Calculated properties

BaSr3Cd4Bi4S2 in Amm2, at 1.5 GPa by PBEsol (remark: doubtful) → electronic density of states near the Fermi level (within about 0.4 eV) 0.330 states/eV per atom
Sn5Ni6Y3 in #71 by r²SCAN → plasma energy 3.31 eV, Fermi-surface rms average of v_F 3.09 ×10⁵ m/s, interconnect figure of merit ρλ 14.8 ×10⁻¹⁶ Ω m², ω_p,min 2.94 eV, maximum plasma frequency 3.80 eV, figure of merit ρλ along the optimal transport axis 10.7 ×10⁻¹⁶ Ω m²
C20H20N2O8 in #2 by r2SCAN+rVV10 shifted to the HSE06 gap → n (λ = 589 nm, E at 40° to b) 1.47, 589 nm refractive index along an indicatrix axis inclined at 19° to a 1.78, n(589 nm) at 40° from c 1.94
Im-3m V(110) on P3121 GeO2(10-11) by r2SCAN+rVV10 with HSE06 band edges (remark: this method failed a lab check: a barrier's change between two metals on one substrate) → electron barrier height 0.20 eV, hole barrier height 5.23 eV
HfTiNiRh in F-43m by r²SCAN → absorption cross section per unit volume of a small sphere in water from 400 to 700 nm 16 μm²/μm³, absorption cross section per unit volume of a small sphere in water from 700 to 1350 nm 6.7 μm²/μm³
beta-Y2NCl3 in #12 by r²SCAN → average Y vibrational frequency ω_av 171 cm-1, average N vibrational frequency ω_av 475 cm-1, average Cl vibrational frequency ω_av 180 cm-1
Sn2GeSiO8 in #65 by PBEsol → transverse sound velocity v_t of the polycrystalline aggregate 4.325 km s⁻¹, Debye temperature from elastic constants 658.5 K
Al2PtRh in #123 by r²SCAN → optical dielectric constant (real part, 633 nm) -4.8, imaginary part of the relative permittivity at 633 nm 9.3
Cu2GdKF8 in #97 by r2SCAN+U → formation energy per atom -2.9 eV atom⁻¹
SrSbBiO6 in #149, -1.5% uniaxial strain along [11-20] by r2SCAN0 → calculated smallest valence-to-conduction band gap at the same k-point 4.484 eV
germanium telluride in #62 by r2SCAN+rVV10 and r2SCAN → ⟨ħω_LO⟩ 20 meV
cubic barium zirconate by RPBE → low-frequency dielectric constant 106 [lab value: static permittivity = 40 (cubic perovskite, ceramic, 10 K, dielectric spectroscopy)]
As2SO2 in #1 by G0W0+BSE → exciton binding energy (lowest direct state) 0.682 eV, excitation energy of the lowest-lying bright excitonic state 4.166 eV, n at 589 nm including e–h interaction 2.215
La8PdAs3Te4 in R-3m by r2SCAN+rVV10 → electronic density of states N(E_F) with SO coupling 0.47 per eV per atom
ZnIrCa in #12 by r²SCAN → V/N 21 Å³ per atom
Al5La4Sr in #123 by r²SCAN → interband part of Im ε(ω) at a photon energy of 0.5 eV 32, interband part of Im ε(ω) at a photon energy of 0.75 eV 26, interband part of Im ε(ω) at a photon energy of 1 eV 32, interband part of Im ε(ω) at a photon energy of 1.25 eV 43, interband part of Im ε(ω) at a photon energy of 1.5 eV 38, interband part of Im ε(ω) at a photon energy of 2 eV 22
Ga16Co3Zr4 in #123 by r²SCAN → plasma energy 3.24 eV, Fermi-surface rms average of v_F 4.28 ×10⁵ m/s, interconnect figure of merit ρλ 21.4 ×10⁻¹⁶ Ω m², ω_p,min 2.33 eV, maximum plasma frequency 3.61 eV, figure of merit ρλ along the optimal transport axis 17.4 ×10⁻¹⁶ Ω m²
Ti4InN2S in P-6m2 by MS0 → V/N 13 Å³ per atom
BaSF in #12, holes by r2SCAN+SOC → max. power factor/τ (T = 300 K) 18 ×10¹⁰ W/(m K² s), max. power factor/τ (T = 600 K) 25 ×10¹⁰ W/(m K² s), max. power factor/τ (T = 900 K) 26 ×10¹⁰ W/(m K² s)
Mg3Y3RhSi2 in P-62m by r²SCAN → crystal density 4.330 g/cc, mean nearest-neighbour distance 2.832 Å, cell length a 7.208 Å, c lattice constant 4.250 Å, average nearest-neighbor distance at the 9-coordinate Rh site 2.818 Å
R3m MoS2(0001) on I-42m Cu2HgSiTe4(103) by r2SCAN+rVV10 with HSE06 band edges → VBM of MoS2 relative to Cu2HgSiTe4 -0.733 eV, CBM of MoS2 relative to Cu2HgSiTe4 -0.0155 eV
InCuLa2Se5 in #36 by r²SCAN → convex hull distance ΔE_hull 43 meV per atom, crystal binding energy relative to isolated atoms 4.49 eV atom⁻¹, crystal density 6.42 g/cc
ThPm3Rb3Se8 in #166 by r2SCAN+rVV10 → distance between the nearest thorium and selenium atoms 2.92 Å, distance between the nearest promethium and selenium atoms 2.95 Å, distance between the nearest rubidium and selenium atoms 3.44 Å
W2GaAlSc2O12 in #147 by PBEsol → bulk modulus K 191 GPa